Calculations on tetragonal Cs4HgTe2I2 in No. 139 with r²SCAN+rVV10 yield a volume of 47.2 Å³ per atom.
Calculations on orthorhombic CrTcF7 in No. 65 with r²SCAN+U yield a volume of 13.1 Å³ per atom.
With GGA-PBE, we obtain for tetragonal Rh2PtAl4 in No. 123 a volume of 15.3 Å³ per atom.
With r²SCAN+rVV10, we obtain for orthorhombic tantalum dioxide fluoride (TaO2F) in No. 51 a volume of 14.9 Å³ per atom.
Calculations on tetragonal KTlSe2 in No. 122 with r²SCAN yield a volume of 34.1 Å³ per atom.
Measurements on Ag3BiO3 (I41) find a volume of 15.83 Å³/atom (diffraction). With GGA-PBEsol, we obtain for Ag3BiO3 in R3c a volume of 16.2 Å³ per atom.
With r²SCAN, we obtain for orthorhombic Rb2NiP2 in No. 63 a volume of 27.8 Å³ per atom.
Calculations on SrPdIn2 in Cmcm with r²SCAN yield a volume of 24.7 Å³ per atom.
In experiments on unstrained NbS (P63/mmc), the volume is 15.42 Å³/atom (diffraction). With MS2, we obtain for NiAs-type niobium(II) sulfide (+1% biaxial strain in the (0001) plane) a volume of 15.6 Å³ per atom.
In experiments on unstrained BN (F-43m), the volume is 5.91 Å³/atom (diffraction). With PET-OMat-S (machine-learned potential), we obtain for cubic boron nitride (BN) in No. 216 (+1% biaxial strain in the (110) plane) a volume of 6.0 Å³ per atom.
With r²SCAN, we obtain for orthorhombic LaMnO(BO3) in No. 62 a volume of 12.2 Å³ per atom.
With r²SCAN, we obtain for trigonal MgZnO2 in No. 156 (+1.5% uniaxial strain along [0001]) a volume of 11.9 Å³ per atom.
Calculations on triclinic Si4(OH)5F11 in No. 1 with r²SCAN+rVV10 yield a volume of 8.3 Å³ per atom.
Experiment gives InCuO2 (R-3m) a volume of 13.60 Å³/atom (diffraction). With PET-OMAD-S (machine-learned potential), we obtain for delafossite InCuO2 in No. 166 a volume of 13.7 Å³ per atom.
In the lab, Ge (Fd-3m) shows a volume of 22.63 Å³/atom (diffraction). Calculations on diamond-cubic germanium in No. 227 with PET-MAD-S 1.6 (machine-learned potential) yield a volume of 23.0 Å³ per atom.
With vdW-DF-cx, we obtain for rhombohedral Li2GeTeO6 in No. 146 a volume of 10.5 Å³ per atom.
When Hf (P63/mmc) is measured, the volume is 22.35 Å³/atom (diffraction). Calculations on fcc hafnium metal with GGA-PBEsol yield a volume of 21.5 Å³ per atom.
With r²SCAN+rVV10, we obtain for orthorhombic K2PtTe2 in No. 71 a volume of 31.8 Å³ per atom.
Experiment gives RbNbO3 (Amm2) a volume of 13.63 Å³/atom (300 K, diffraction). Calculations on perovskite-type rubidium niobate in No. 38 with r²SCAN+rVV10 yield a volume of 13.5 Å³ per atom.
In experiments on Rb3TaO8 (I-42m), the volume is 16.76 Å³/atom (diffraction). Calculations on tetragonal Rb3TaO8 in No. 121 with r²SCAN yield a volume of 16.7 Å³ per atom.
Experiment gives CdTe (F-43m) a volume of 34.01 Å³/atom (diffraction). Calculations on zinc-blende cadmium(II) telluride in No. 216 with GGA-PBEsol yield a volume of 34.2 Å³ per atom.
Calculations on GdYMg2Au4 in P4/mmm with r²SCAN yield a volume of 20.7 Å³ per atom.
With PET-OMat-S (machine-learned potential), we obtain for hexagonal CoAl2Cu in No. 187 a volume of 13.0 Å³ per atom.
With r²SCAN+U, we obtain for orthorhombic Cs2MoO3(SeO3) in No. 62 a volume of 20.4 Å³ per atom.
With r²SCAN+rVV10, we obtain for triclinic Li2Si5B50O18 in No. 1 a volume of 8.4 Å³ per atom.
With r²SCAN, we obtain for Ti2Ni5Pt in Ama2 a volume of 12.1 Å³ per atom.
As measured, TlInS2 (P63/mmc) has a volume of 23.63 Å³/atom (diffraction). With PET-MAD-S 1.6 (machine-learned potential), we obtain for TlSe-type thallium indium sulfide in No. 140 a volume of 26.2 Å³ per atom.
Calculations on rhombohedral In3Se4 in No. 166 with r²SCAN+rVV10 yield a volume of 25.2 Å³ per atom.
In experiments on unstrained LaS (Fm-3m), the volume is 24.24 Å³/atom (diffraction). Calculations on rock-salt lanthanum monosulphide in No. 225 (+3% biaxial strain in the (001) plane) with GGA-PBEsol yield a volume of 25.8 Å³ per atom.
As measured, BeO (P63mc) has a volume of 6.90 Å³/atom (diffraction). Calculations on BeO in Fm-3m with PET-OMAD-S (machine-learned potential) yield a volume of 5.9 Å³ per atom.
Calculations on cubic rubidium triiodoplumbate with SCAN yield a volume of 50.2 Å³ per atom.
When HgO (Pnma) is measured, the volume is 16.07 Å³/atom (diffraction). With r²SCAN+D4, we obtain for montroydite (mercury monoxide) in No. 62 a volume of 16.4 Å³ per atom.